Simulation summary

- Ru4Cu3NaO12 (Im-3): r2SCAN+U magnetisation 0.35 T, spin polarisation at Fermi level -100 %
- EuSrI4 (P2/m): r2SCAN+rVV10 magnetisation 0.30 T
- PaMgBr6 (C2/m): r2SCAN+rVV10 magnetisation 0.046 T
- CeBaO2Cl (P4mm): r2SCAN+U magnetisation 0.093 T
- K3Cu2MnCl9 (P-3m1): r2SCAN+U magnetisation 0.10 T, spin polarisation at Fermi level 100 %
- MnFr2I5 (I4mm): r2SCAN+U+rVV10 magnetisation 0.12 T
- InNi2Ba6 (Immm): r2SCAN magnetisation 0.053 T, spin polarisation at Fermi level -37 %
- PaCe2K3Se6 (C2/m): r2SCAN+rVV10 magnetisation 0.13 T, spin polarisation at Fermi level 98 %
- CoNb2O6 (Pbcn): r2SCAN+U magnetisation 0.34 T
- Cu10La12O31 (C2): r2SCAN magnetisation 0.001 T, spin polarisation at Fermi level 21 %
- MnRb4F6 (R-3c): r2SCAN+U magnetisation 0.27 T
- GaNiCoFe (F-43m): r2SCAN magnetisation 1.34 T, spin polarisation at Fermi level -37 %
- Hf4CoNi (I422): r2SCAN magnetisation 0.12 T, spin polarisation at Fermi level -29 %
- Mo2Ti3Si3 (Amm2): r2SCAN magnetisation 0.037 T, spin polarisation at Fermi level -3 %
- Mn21Nb2C6 (Fm-3m): r2SCAN magnetisation 0.48 T, spin polarisation at Fermi level 16 %
- CrBiBr6 (C2): r2SCAN+U+rVV10 magnetisation 0.14 T
- La4MnSi3O13 (P63): r2SCAN+U magnetisation 0.21 T
- Au2CoSc8 (C2/m): r2SCAN magnetisation 0.049 T, spin polarisation at Fermi level 79 %
- Ba6ZnIn3 (P21/m): r2SCAN magnetisation 0.016 T, spin polarisation at Fermi level 18 %
- FeCoF6 (P-1): r2SCAN+U magnetisation 0.12 T
- Al2CoFe4 (R-3m): r2SCAN magnetisation 1.50 T, spin polarisation at Fermi level -32 %
- CeLi2KI6 (R3): r2SCAN+U magnetisation 0.030 T
- AlTiFe2 (P4/mmm): r2SCAN magnetisation 0.59 T, spin polarisation at Fermi level 2 %; vs experiment: AlTiFe2 (phase not stated): saturation moment per atom 0.0275 μB (4.2 K)
- Sc2CoCu (P4/mmm): r2SCAN magnetisation 0.12 T, spin polarisation at Fermi level 4 %
- Nb2AlTe4 (P2_1/c): r2SCAN+rVV10 magnetisation 0.030 T, spin polarisation at Fermi level 3 %
- Li3ScTi2Se6 (C2/m): r2SCAN magnetisation 0.099 T, spin polarisation at Fermi level 100 %
- Ti2Ni3Zn2 (R-3m): r2SCAN magnetisation 0.083 T, spin polarisation at Fermi level 50 %
- inverse Heusler CoMn2Si (F-43m): r2SCAN magnetisation 0.78 T, spin polarisation at Fermi level 100 %
- Ti2NiTe4 (C2/m): r2SCAN magnetisation 0.004 T, spin polarisation at Fermi level 57 %
- FeHf6Ge2 (P-62m): r2SCAN magnetisation 0.18 T, spin polarisation at Fermi level -24 %
- beta-V2O5P (I4_1/amd): r2SCAN magnetisation 0.65 T, spin polarisation at Fermi level 100 %; vs experiment: VP0.5O2.5 (alloy, C2/c): saturation moment per atom 0.0775 μB (2 K, magnetisation)
- Hf2NbPd9 (P4/mmm): r2SCAN magnetisation 0.077 T, spin polarisation at Fermi level 86 %